At the HSE06 level, monoclinic VNaO₂F₂ (space group P2/c, #13) shows a theoretical Eg (direct) of 4.67 eV. At the HSE06 level, orthorhombic Ag₂SrGeS₄ (space group I222, #23) shows a theoretical Eg (direct) of 1.66 eV and a theoretical band gap with SOC of 1.40 eV. As measured, Ag2SrGeS4 (tetragonal Ag2BaGeS4 type, I-42m) has a band gap of 1.73 eV (powder, diffuse reflectance). At the HSE06 level, monoclinic Sn₂CrF₆ (space group C2/c, #15) shows a theoretical Eg (direct) of 3.15 eV and a theoretical band gap with SOC of 3.14 eV. According to HSE06, trigonal AgLuSe₂ (space group P3̄m1, #164) has a theoretical Eg (direct) of 2.61 eV, a theoretical band gap with SOC of 1.89 eV and a theoretical smallest direct gap including spin–orbit coupling (SOC) of 2.53 eV. According to HSE06, Sr13Mn8O30 (space group P-1) has a theoretical Eg (direct) of 1.51 eV. According to HSE06, C4H3FN2O2 (space group P21/c) has a theoretical Eg (direct) of 4.47 eV and a theoretical band gap with SOC of 4.41 eV. At the HSE06 level, α-BaTiP₂O₈ shows a theoretical Eg (direct) of 4.49 eV and a theoretical band gap with SOC of 4.45 eV. In the lab, BaTiP2O8 (phase not stated) shows a band gap of 3.8 eV (298 K). At the HSE06 level, CuAuF4 (space group P-1) shows a theoretical Eg (direct) of 2.87 eV and a theoretical band gap with SOC of 2.57 eV.